[GGA-PBEsol] Ti-Co-Pd compound Ti₄CoPd₁₁ (space group #38): bulk modulus = 207 GPa
[DFT-LDA] NaBeP (space group P-6m2), (11-20) surface, 14.6 Å film: surface electron affinity = 3.66 eV
[optPBE-vdW] B4P2AsSb (space group P3m1): theoretical lowest direct band-gap energy E_dir = 0.943 eV
[r²SCAN] CmSi₂ (space group #141): volume scaling exponent of the magnetic moment = 0.10, bulk modulus (K) = 86.2 GPa
[r²SCAN] W-Rh-Pt compound WRhPt₄ (space group #47): mean ε2 over 800–2500 nm (interband only, no Drude term) = 65
[HSE] C13H18N4O3S (space group P-1): theoretical minimum vertical gap between the valence and conduction bands = 3.36 eV, theoretical band gap with SOC = 3.35 eV
[MACE-MPA-0 (machine-learned potential)] Ni-Pt-Pd-Bi compound NiPtPd₈Bi₂ (space group #12): heat of formation = -0.14 eV atom⁻¹
[r²SCAN] Nb-V-Mo compound Nb₃V₂Mo₃ (space group #71): ρλ product along the least favorable axis = 14.6 ×10⁻¹⁶ Ω m²
[r²SCAN] PbAcO₂F (space group #11): main component Vzz of the EFG tensor at Pb = -19.8 ×10²¹ V/m², lead electric field gradient (EFG) asymmetry parameter = 0.23, main component Vzz of the EFG tensor at Ac = 19.6 ×10²¹ V/m², actinium electric field gradient (EFG) asymmetry parameter = 0.15, main component Vzz of the EFG tensor at F = -0.46 ×10²¹ V/m², fluorine electric field gradient (EFG) asymmetry parameter = 0.09
[r²SCAN+rVV10] Al (111)/CoSi (001) (remark: this method failed its lab check): W_sep = 2.76 J m⁻², metal–substrate work of adhesion Wa (not exceeding 2σ_metal) = 2.06 J m⁻², Young contact angle θY = 0 °
[BEEF-vdW] orthorhombic Cu₂GeSe₃, (001) biaxial strain, ε = +0.5%: atomic volume = 23.1 Å³ per atom [measured: unstrained Cu2GeSe3 (Cc): volume = 21.48 Å³/atom (293 K, diffraction)]
[r²SCAN+rVV10] potassium yttrium thorium sulfide K₃YTh₂S₆ (space group #12): DOS at the Fermi level (SOC included) = 0.53 per eV per atom
[r²SCAN] Ag-Zn-Al compound Ag₃Zn₂Al₃ (space group #2): unscreened Drude plasma frequency ħω_p = 7.12 eV, smallest eigenvalue of the unscreened plasma frequency tensor = 6.30 eV, energy of the lowest plasmon mode = 13.09 eV, negative of the ratio of the real to the imaginary part of the permittivity at 633 nm = 1.3, total solar absorptance of an opaque surface = 19 %, visible light transmission (VLT) through a 10 nm film = 21 %
[r²SCAN+rVV10] Ba2InSbTe5 (space group Pnma): main component Vzz of the EFG tensor at In = 4.90 ×10²¹ V/m², indium electric field gradient (EFG) asymmetry parameter = 0.74, absolute value of the nuclear quadrupole coupling constant of indium = 91.4 MHz, maximum indium nuclear quadrupole resonance (NQR) frequency = 14.5 MHz, main component Vzz of the EFG tensor at Sb = -8.47 ×10²¹ V/m², antimony electric field gradient (EFG) asymmetry parameter = 0.19
[r²SCAN] Ca4LuO(BO3)3 (space group Cm): mean net atomic charge of Ca from Bader analysis = 1.61 e, mean net atomic charge of Lu from Bader analysis = 2.24 e, mean net atomic charge of B from Bader analysis = 2.40 e, mean net atomic charge of O from Bader analysis = -1.59 e
[vdW-DF-cx] gallium aluminum phosphide Ga₂AlP₃ (space group #9), (010) slab, film thickness 17.3 Å (remark: doubtful: it includes the strain energy of another functional's geometry): γ_surf = 1.09 J m⁻²
[r²SCAN] molybdenum nickel phosphide MoNiP₂ (space group #194): ħω_p,a = 3.3 eV, ħω_p,c = 3.5 eV
[r²SCAN+rVV10] a-Ge₄₀S₃₃Te₂₇ (remark: a learned potential made the glass): harmonic specific heat at 100 K = 0.216 kJ/(kg K), harmonic specific heat at 150 K = 0.263 kJ/(kg K), harmonic specific heat at 200 K = 0.289 kJ/(kg K), harmonic specific heat at 250 K = 0.304 kJ/(kg K), harmonic specific heat at 300 K = 0.313 kJ/(kg K), harmonic specific heat at 400 K = 0.323 kJ/(kg K)
[HSE] Zr-Ag-In compound ZrAg₂In (space group #225), (110) slab, film thickness 9.5 Å: theoretical Eg = 0.00 eV
[r²SCAN shifted to the HSE06 gap] tantalum oxide Ta₂O₅ (space group #63): photon energy hν at the 1 per micron onset of direct absorption = 4.84 eV, theoretical absorption onset relative to the band gap = 0.17 eV, photon energy hν at the 10 per micron onset of direct absorption = 5.44 eV, α at 589 nm (direct transitions only) = 0.00 per μm, maximum theoretical PV efficiency for a 0.5-micrometer-thick absorber (direct absorption only) = 0.0 %
[r²SCAN] titanium tantalum carbide Ti₃TaC₄ (space group #221): heat of formation = -0.96 eV atom⁻¹
[r²SCAN+rVV10 with HSE06 band edges] monoclinic As₂Se₃, N dopant on a Se site, 4e site at (0.13, 0.62, 0.6), most favorable growth conditions for the defect (remark: further charges may be stable): defect formation energy at mid-gap = 2.29 eV
[r²SCAN] calcium palladium arsenide Ca₂Pd₆As (space group #166): mean net atomic charge of Ca from Bader analysis = 1.41 e, mean net atomic charge of Pd from Bader analysis = -0.46 e, mean net atomic charge of As from Bader analysis = -0.06 e
[MACE-MPA-0 (machine-learned potential)] Pt-Pd-Zn compound Pt₂Pd₃Zn₂ (space group #12): atomic volume = 15.0 Å³ per atom
[r²SCAN] Mn-Fe-Co compound MnFe₂Co (space group #139): net spin moment = 0.69 μ_B/atom
[r²SCAN+rVV10 with HSE06 band edges] Ag2CdSiSe3S (space group Cm), S vacancy, in the growth that favours it most: defect formation energy at mid-gap = 1.32 eV
[r²SCAN] Cs₂Cu(CO₃)₂ (space group #43): electron effective mass along b = 4.1 m₀, electron effective mass along c = 23 m₀
[HSE] lithium palladium neptunium sulfide Li₃PdNp₂S₆ (space group #12): theoretical Eg = 1.38 eV
[r²SCAN] ZrSi₄C₅ (space group #156): heat of formation = -0.20 eV atom⁻¹
[r²SCAN] barium silver zirconium fluoride BaAg₂ZrF₈ (space group #10): elastic constant C11 = 50.2 GPa, elastic constant C12 = 34.7 GPa, elastic constant C13 = 29.1 GPa, elastic constant C22 = 114 GPa, elastic constant C23 = 36.1 GPa, elastic constant C33 = 64.8 GPa
[a dielectric-dependent hybrid with spin–orbit coupling] β-(Al₀.₁₂₅Ga₀.₈₇₅)₂O₃/β-Al₀.₇₅In₀.₂₅GaO₃ heterojunction, coherently strained to (001)-oriented β-Ga₂O₃ (remark: this method failed a lab check: barrier for holes): hole barrier from the first layer into the second layer = 0.010 eV
[r²SCAN] PrBiHf2O7 (space group Cc) (remark: 4f moments left out): net spin moment = 0.00 μ_B/atom